According to lab measurements, C3H6O4N2 (P21/c, 60 atoms per cell, 100 K, diffraction) has a unit cell volume of 555.8 Å³.
According to lab measurements, Ni3S2 (heazlewoodite, R32, hexagonal axes, Z = 3) has a unit cell volume of 203.7 Å³.
According to lab measurements, PrBi (NaCl type, Fm-3m, 8 atoms per cell) has a unit cell volume of 268.1 Å³.
According to lab measurements, PrCu2Si2 (ThCr2Si2 type, I4/mmm, Z = 2, powder, 300 K, X-ray diffraction) has a unit cell volume of 165.7 Å³.
According to lab measurements, Gd2Ti2O7 (pyrochlore, Fd-3m, Z = 8, powder, quoted from literature) has a unit cell volume of 1052 Å³.
According to lab measurements, CoMoH2SeO7 (P-1, 24 atoms per cell, 293 K, diffraction) has a unit cell volume of 270.3 Å³.
In the laboratory, CuC2N4H3S (P21/c, 44 atoms per cell, 293 K, diffraction) shows a unit cell volume of 478.3 Å³.
In the laboratory, Ag2H5C6SClO5 (P21/c, Z = 4, 295 K, diffraction) shows a unit cell volume of 994.2 Å³.